{"formula": "AlB2 (P6/mmm, 3 atoms per cell, 295 K, powder XRD)", "source": "experimental", "volume of the unit cell": "25.46 Å³, or 8.49 Å³ per atom"}
{"formula": "KMn2P2HO9 (P21/m, Z = 2, diffraction)", "source": "experimental", "volume of the unit cell": "360.1 Å³, or 12.00 Å³ per atom"}
{"formula": "CaSnP6H12O12 (R-3, hexagonal axes, 96 atoms per cell, 100 K, diffraction)", "source": "experimental", "volume of the unit cell": "1202 Å³, or 12.52 Å³ per atom"}
{"formula": "H16C6BrN (P212121, Z = 4, 295 K, diffraction)", "source": "experimental", "volume of the unit cell": "905.7 Å³, or 9.43 Å³ per atom"}
{"formula": "In2O3 (bixbyite, Ia-3, 80 atoms per cell)", "source": "experimental", "volume of the unit cell": "1036 Å³, or 12.94 Å³ per atom"}
{"formula": "K2PtCl4 (P4/mmm, Z = 1, single crystal, 120 K, X-ray diffraction)", "source": "experimental", "volume of the unit cell": "200.1 Å³, or 28.58 Å³ per atom"}
{"formula": "Hg3C2N4Cl2 (Pca21, Z = 4, diffraction)", "source": "experimental", "volume of the unit cell": "795.1 Å³, or 18.07 Å³ per atom"}
{"formula": "PbO (litharge, P4/nmm, Z = 2)", "source": "experimental", "volume of the unit cell": "79.62 Å³, or 19.90 Å³ per atom"}
{"formula": "HgSe (cubic, F-43m, Z = 4)", "source": "experimental", "volume of the unit cell": "225.9 Å³, or 28.23 Å³ per atom"}
{"formula": "GdFeSi (P4/nmm, 6 atoms per cell, polycrystal, powder X-ray diffraction)", "source": "experimental", "volume of the unit cell": "109.3 Å³, or 18.21 Å³ per atom"}
{"formula": "ZrB2 (P6/mmm, 3 atoms per cell)", "source": "experimental", "volume of the unit cell": "30.7 Å³, or 10.23 Å³ per atom"}
{"formula": "HfW2 (MgCu2 type, Fd-3m, 24 atoms per cell)", "source": "experimental", "volume of the unit cell": "431.4 Å³, or 17.97 Å³ per atom"}
{"formula": "Cs2NaFeCl6 (Fm-3m, 40 atoms per cell, 30 K, neutron powder diffraction)", "source": "experimental", "volume of the unit cell": "1086 Å³, or 27.14 Å³ per atom"}
{"formula": "Hg5Pd2 (P4/mbm, 14 atoms per cell, diffraction)", "source": "experimental", "volume of the unit cell": "271.4 Å³, or 19.39 Å³ per atom"}
{"formula": "MgIn2S4 (spinel, Fd-3m, 56 atoms per cell)", "source": "experimental", "volume of the unit cell": "1232 Å³, or 21.99 Å³ per atom"}
{"formula": "La2InCu2 (P4/mbm, 10 atoms per cell, X-ray diffraction)", "source": "experimental", "volume of the unit cell": "243.9 Å³, or 24.39 Å³ per atom"}